DFT results

crystal, space group, system, method, computed lowest direct bandgap [eV], experimental value
Tl2CdSe4, I-4, -, hybrid DFT (HSE06), 0.91, band gap 0.84 eV (thiogallate type)
Be2ScAlSi2O8(OH)2, Pc, NM calculation, r2SCAN+rVV10, 5.70, -
silver aluminum telluride (AgAlTe2), P-4m2, -, hybrid DFT (HSE06), 1.47, AgAlTe2 (I-42d): band gap 2.35 eV
AuCrS2, R-3m, -, hybrid DFT (HSE06), 2.64, -
RbIClF, Cm, -, hybrid DFT (HSE06), 3.73, -
LiAuAs2I8, P-1, -, hybrid DFT (HSE06), 2.29, -
Ba2SeCl2, P-4m2, -, hybrid DFT (HSE06), 2.65, -
LaZrF7, P2_1, -, hybrid DFT (HSE06), 8.60, -